DFT results

Q: What does MACE-MPA-0 (machine-learned potential) give for intermetallic TaZrCrRu (P4mm, no. 99) (remark: without LO-TO splitting)?
A: The top optical phonon is 225 cm⁻¹.

Task: estimate the rVV10 result for Ga2GeSb2Te7 (P-3m1, no. 164) (lattice parameters set to Sc2GeSb2Te7 values).
Answer: lowest optical phonon at the zone centre (negative if imaginary) -68.66 cm⁻¹

Q: What does DFT-r2SCAN give for CsRbH2S2 (Pm)?
A: The lowest optical phonon at the zone centre (negative if imaginary) is 27.32 cm⁻¹.

Q: What does OFR2 give for intermetallic MgRuPtAl (F-43m, no. 216)?
A: The energy of formation is -0.67 eV per atom.

Task: estimate the DFT-HSE06 result for a (010) slab of BaZn2Sb2 (barium zinc antimonide) (Pnma, no. 62) (thickness t = 9.0 Å).
Answer: surface ionization energy 3.98 eV

Task: estimate the DFT-r2SCAN result for intermetallic Ca2LaPt9 (R-3m, no. 166).
Answer: electrons per atom (filled shells, La 5d) 2.0, band centre from the Fermi level (filled shells, La 5d) -3.43 eV, electrons per atom (filled shells, La 4f) 0.2, band centre from the Fermi level (filled shells, La 4f) -2.35 eV, electrons per atom (filled shells, Pt 5d) 9.0 and band centre from the Fermi level (filled shells, Pt 5d) -3.34 eV

Task: estimate the DFT-PBEsol result for the intermetallic Mn4CuAl5(110) surface (P4/mmm, no. 123) (thickness t = 3.9 Å).
Answer: work function 4.54 eV

Task: estimate the r2SCAN+rVV10 result for Cd2Br3Cl (Pm, no. 6).
Answer: field gradient Vzz (Cl) -3.83 ×10²¹ V/m², field gradient's asymmetry (Cl) 0.20, quadrupole coupling size (Cl) 7.57 MHz and highest NQR line (Cl) 3.81 MHz

Q: What does DFT-r2SCAN give for intermetallic MgHfIrPt (F-43m, no. 216)?
A: The permittivity at 633 nm (ε1) is -6.2 and the permittivity at 633 nm (ε2) is 7.5.

Q: What does r2SCAN+U give for La2MnGaO6 (lanthanum manganese gallium oxide) (P21/c, no. 14)?
A: The energy above hull is 15 meV/atom and the density is 6.85 g/cm³.

Task: estimate the DFT-r2SCAN result for CdP2 (cadmium phosphide) (I4122, no. 98) (temperature: 300).
Answer: lattice thermal conductivity along c at 300 K by the Boltzmann equation in r2SCAN 6.95 W/(m K)
Measurements on CdP2 (P43212) find a thermal conductivity of 15 W/(m K) (single crystal, 300 K).

Task: estimate the DFT-HSE06 result for Be3CoS4 (beryllium cobalt sulfide) (P3m1, no. 156).
Answer: calculated least direct gap 2.41 eV